Simulation summary

Crystal	Space group	Case	Method	Remark	Surface electron affinity χ [eV]	measured
K$_{2}$Be(SeO$_{4}$)$_{2}$·2H$_{2}$O	P2$_{1}$/c	(110) face, terminated by OH (out of O$_{3}$H$_{3}$) over H (out of SeH), O (out of O$_{2}$H), OH (out of O$_{2}$H), Se (out of SeH), O$_{2}$H$_{2}$ (out of O$_{3}$H$_{3}$) and 2 O, from the bulk band edges	r²SCAN	-	2.91	-
BaCaCr$_{2}$O$_{8}$	P$\bar{3}$m1	(0001) face, terminated by half a layer of Ba over O, from the bulk band edges	r²SCAN	-	2.97	-
3C-SiC	F-43m	(110) surface, ending in SiC over SiC, from the bulk band edges	r²SCAN	-	4.48	SiC (3C, F-43m): surface electron affinity 3.8 eV
K2NiF4-type dicalcium silicate	I4/mmm	(100) face, film thickness 7.1 Å	SG4	-	1.27	-
Li$_{2}$SrGeS$_{4}$	I$\bar{4}$2m	(101) face, terminated by half a layer of Sr over S, from the bulk band edges	r²SCAN	-	2.20	-
Cd$_{3}$SSe$_{2}$	P6$_{3}$mc	(10$\bar{1}$0) face, film thickness 3.7 Å	HSEsol	-	3.57	-
Rb4B9S9	P-1	(001) surface, ending in Rb over S, from the bulk band edges	r²SCAN	-	1.34	-
PbFe$_{2}$(AsO$_{4}$)$_{2}$(OH)$_{2}$	C2/m	(20$\bar{1}$) face, terminated by half a layer of PbFe$_{2}$ over 2 O, from the bulk band edges	HSE	-	4.75	-
Ca$_{3}$HfZr$_{2}$N$_{6}$	C2/m	(100) face, film thickness 14.1 Å	GGA-PBEsol	-	2.88	-
SrScCuSeTe$_{2}$	Cmcm	(110) face, film thickness 4.0 Å	TM	-	3.92	-
NaCaIrH$_{6}$	F$\bar{4}$3m	(110) face, terminated by 2 H over NaCaIrH$_{2}$, from the bulk band edges	r²SCAN	-	2.51	-
Ag2TeO3	P21/c	(001) surface, 7.2 Å film	HSE	-	2.80	-
BiO$_{2}$ (bismuth dioxide)	Pnna	(010) face, terminated by half a layer of Bi over O, from the bulk band edges	r²SCAN	-	4.18	-
CoVO$_{4}$	Cmcm	(110) face, film thickness 13.5 Å	MS-PBEl	doubtful	4.52	-
Ba$_{3}$Ga$_{4}$O$_{9}$	P$\bar{1}$	(001) face, terminated by Ga over 3 O, Ba and BaGaO, from the bulk band edges	r²SCAN	-	2.13	-
Sr$_{2}$Mn(PO$_{4}$)(P$_{2}$O$_{7}$)	P2$_{1}$/c	(011) face, terminated by SrO$_{4}$ over O, from the bulk band edges	r2SCAN+U	-	5.34	-
CoGe (cobalt monogermanide)	Pnma	(011) face, terminated by Ge over Co, from the bulk band edges	HSE	-	3.38	-
BaSi$_{7}$N$_{10}$	Pc	(10$\bar{1}$) face, terminated by half a layer of Si over N, from the bulk band edges	r²SCAN	-	2.06	-
Cu$_{2}$O (cuprous oxide)	Cmcm	(110) face, terminated by Cu over O, from the bulk band edges	HSE	-	4.69	Cu2O (cuprite, Pn-3m): surface electron affinity 3.2 eV
C18H28Cl4N4O10S2Zn	P-1	(100) surface, ending in H over H (out of CH2), half a plane of H, C, CH (out of CH2) and H, from the bulk band edges	HSE	-	1.81	-
SrRu$_{2}$O$_{6}$	P6$_{3}$/mcm	(10$\bar{1}$0) face, terminated by half a layer of SrO$_{2}$ over Ru, from the bulk band edges	r²SCAN	-	4.91	-
GeSi$_{3}$	P$\bar{4}$m2	(100) face, terminated by 2 Si over GeSi, from the bulk band edges	r²SCAN	-	4.65	-
Cs$_{3}$MgH$_{5}$	I4/mcm	(110) face, terminated by Cs$_{2}$H$_{2}$ over Cs, from the bulk band edges	r²SCAN	-	0.63	-
PbSn$_{2}$S$_{2}$Se	Cmc2$_{1}$	(110) face, film thickness 5.7 Å	r²SCAN	-	3.09	-